Simulation summary

[DFT (r2SCAN)] Li8Sm7Ge10 (Cmmm, no. 65): reflectance (450 nm) = 46 %, reflectance (550 nm) = 47 %, reflectance (633 nm) = 46 %, reflectance (650 nm) = 46 %
[DFT (r2SCAN)] Y4Mg3Al (R-3m): field gradient Vzz (Al) = -0.13 ×10²¹ V/m², field gradient's asymmetry (Al) = 0.00, quadrupole coupling size (Al) = 0.464 MHz, highest NQR line (Al) = 0.139 MHz
[DFT (r2SCAN)] ordered Ba0.5Sr0.5ClF (P4mm, no. 99): volume = 22 Å³ per atom
[r²SCAN with the coupling to phonons] TiHS (P-6m2, no. 187): Sommerfeld coefficient γ in r2SCAN = 8.16 mJ/(mol K²)
[DFT (r2SCAN)] Ba2PbB6O12 (R-3c, no. 167): mean Bader basin volume (Ba) = 25.3 Å³, mean Bader basin volume (Pb) = 22.0 Å³, mean Bader basin volume (B) = 1.6 Å³, mean Bader basin volume (O) = 16.6 Å³
[DFT (r2SCAN)] ordered Mg1.5Zn0.5Pt (Cmmm, no. 65): width of hyperbolic range = 0.00 eV, mean interband ε2 from 800 to 2500 nm = 49
[DFT (r2SCAN)] ZnPdGaO4 (C2/m, no. 12), (001) facet, top layer Ga, then Zn: work function = 5.0 eV
[DFT (PBEsol)] CoAsS (Pmn2_1, no. 31), O-on-S substitution (O_S), substituted fraction x = 1/8: density of states within about 0.4 eV of the Fermi level = 0.160 states/eV per atom
[hybrid DFT (HSE06)] Rb2Zn2SnTe4 (C2/m): calculated least direct gap = 1.38 eV, calculated band gap with spin-orbit coupling = 0.96 eV, calculated least direct gap with spin-orbit coupling = 1.34 eV
[r²SCAN-L] W2TiVO8 (Cmmm, no. 65) (remark: not the ground state): calculated band gap = 0.0 eV
[DFT (r2SCAN)] LiZnAsO4 (R3): bulk modulus = 79 GPa
[DFT (r2SCAN)] EuYPb6 (P4/mmm, no. 123): volume = 29 Å³ per atom
[DFT (r2SCAN)] CaCuAu (C2/m, no. 12): wavelength (dip in reflectance) = 740 nm, reflectance (dip in reflectance) = 51 %
[r²SCAN+rVV10] C30H28Co2N6O10 (P-1, no. 2), (100) facet, top layer H (out of CH2), then HO (out of C2H3O), O, H (out of CoHO), CoO (out of CoHO), CH, H, CHNO, CN, CH, C2H2 (out of C2H3O), C, C, CHNO, CH2, CH (out of CH2) and 2 C, from the bulk band edges: surface ionization energy = 4.7 eV
[r²SCAN+rVV10] Ba6PtAs2N (P2_1/c, no. 14): formation energy = -1.0 eV per atom
[r²SCAN+D3(BJ)] SrZnO2 (Pnma), at 8 GPa: volume = 12 Å³ per atom; vs experiment: SrZnO2 (Pnma) at ambient pressure: volume = 13.90 Å³/atom (diffraction)
[r²SCAN+D3(BJ)] C3S8 (P-1, no. 2), pressure: 6 GPa: longest distance from C to its first shell of neighbours = 1.716 Å, change in volume = -19.63 %
[r²SCAN + spin-orbit coupling] AgAlO2 (P6_3/mmc, no. 194), holes: highest power factor over relaxation time (300 K) = 59 ×10¹⁰ W/(m K² s), highest power factor over relaxation time (600 K) = 92 ×10¹⁰ W/(m K² s), highest power factor over relaxation time (900 K) = 110 ×10¹⁰ W/(m K² s)
[DFT (r2SCAN)] Ba(N3)2 (P2_1/m, no. 11), (101) facet, top layer 2 N, then N: surface energy = 0.3 J/m²
[r²SCAN shifted to the HSE06 gap] K2Ag2NpS4 (C2/m, no. 12): refractive index at long wavelengths = 2.34, electronic permittivity = 5.48, refractive index at 589 nm = 2.62, birefringence at long wavelengths = 0.257, birefringence at 589 nm = 0.569, onset of direct absorption at 1 per μm = 2.07 eV
[DFT (r2SCAN)] YPd2Al (P63/mmc), at 3 GPa: density of states within about 0.2 eV of the Fermi level = 0.538 states/eV per atom
[r²SCAN+rVV10] TlAg3Br6Cl2 (C2/m, no. 12): nearest neighbours (Ag–Cl) = 2.42 Å, nearest neighbours (Ag–Br) = 2.69 Å, nearest neighbours (Tl–Br) = 2.76 Å
[DFT (r2SCAN)] Ca2IrZn (Amm2): field gradient Vzz (Zn) = -7.96 ×10²¹ V/m², field gradient's asymmetry (Zn) = 0.49, quadrupole coupling size (Zn) = 23.5 MHz, highest NQR line (Zn) = 6.75 MHz
[HSE06 + spin-orbit coupling] orthorhombic CsClO4, holes (remark: The holes are so heavy that they may hop rather than move in bands, which the calculation assumes): Seebeck coefficient at 600 K (doping 1e+18 per cm³) = 911 μV/K, Seebeck coefficient at 600 K (doping 1e+19 per cm³) = 712 μV/K, Seebeck coefficient at 600 K (doping 1e+20 per cm³) = 514 μV/K, Seebeck coefficient at 600 K (doping 1e+21 per cm³) = 315 μV/K